LDA run on chalcopyrite AgAlS₂ [I-42d, no. 122] finished: V/N = 20.1 Å³/atom [measured: volume = 20.80 Å³/atom (diffraction)]
r2SCAN+rVV10 run on TeO₂ [P4₁2₁2, no. 92] finished: formation enthalpy = -1.10 eV/atom [measured: formation enthalpy = -77.69 kcal/mol, or -1.123 eV/atom (298 K)]
DD-r2SCANH with spin-orbit coupling run on BaSnS2 [P21/c] finished: theoretical band gap = 2.74 eV [measured: band gap = 2.4 eV (monoclinic)]
r2SCAN+rVV10 run on CaInBr₃ [Cmcm, no. 63] finished: calculated density = 4.13 g cm⁻³, energy relative to competing phases = -3 meV atom⁻¹, E_coh = 3.54 eV/atom
GGA-PBEsol run on Sr₂Ga₂I [P6₃/mmc, no. 194] finished: resistivity ρ at 300 K = 95.2 uOhm cm
r²SCAN run on Co₂SiP [P2₁/c, no. 14] finished: net magnetic moment μ = 0.00 μB per atom
GGA-PBEsol run on B2 TiRu [Pm-3m] finished: density of states N(E) averaged over approximately E_F ± 0.4 eV = 0.297 states/eV per atom, Voigt–Reuss–Hill shear modulus = 117.8 GPa, VRH-averaged elastic modulus E = 302.6 GPa, elastic stiffness c11 = 452.6 GPa, elastic stiffness c12 = 124.8 GPa, elastic stiffness c44 = 94.22 GPa
BEEF-vdW run on LaLuTe₃ [Cmcm, no. 63] finished: V/N = 33.9 Å³/atom
PET-OMAD run on SrPtP₂ [Cmcm, no. 63] finished: (∂P/∂T)_V at 300 K (MLIP) = 2.11 MPa/K
r2SCAN+rVV10 run on KC₂N₃ [P-62m, no. 189] finished: V/N = 12.8 Å³/atom [measured: KC2N3 (P21/c): volume = 15.18 Å³/atom (diffraction)]
r²SCAN run on Tb6Ni2Sn [Immm] (remark: 4f levels left out) finished: theoretical band gap = 0.00 eV
GGA-PBEsol run on CaCN₂ [R-3m, no. 166], (0001) plane strained biaxially by -0.75% finished: ε_zz (z normal to the (0001) plane) = 0.404 %
PBEsol, harmonic run on Gd2Cu5Ga12 [I4/mmm] finished: lowest Γ-point optical phonon frequency (PBEsol, negative if imaginary) = 28 cm^-1, PBEsol maximum zone-center phonon frequency without the nonanalytic term = 274 cm^-1, lowest cell-doubling zone-boundary phonon frequency from PBEsol (imaginary frequencies given as negative) = 15 cm^-1, most negative phonon frequency (PBEsol, 0 if no imaginary modes) = 0 cm^-1, PBEsol highest phonon frequency ω_max = 282 cm^-1, ⟨ω_ph⟩ from PBEsol = 145 cm^-1
r²SCAN run on TiCuAs [P-62m, no. 189] finished: V/N = 14.5 Å³/atom
optB86b-vdW run on ordered InTeBr₀.₅Cl₀.₅ [Pm, no. 6] finished: V/N = 34.5 Å³/atom
GGA-PBEsol run on NbC [P-6m2, no. 187] (remark: without LO-TO splitting) finished: maximum zone-center phonon frequency (no LO-TO splitting) = 513 cm^-1 [measured: NbC (Fm-3m): zone-centre TO phonon = 17 THz (zone-centre optical mode, TO and LO not distinguished)]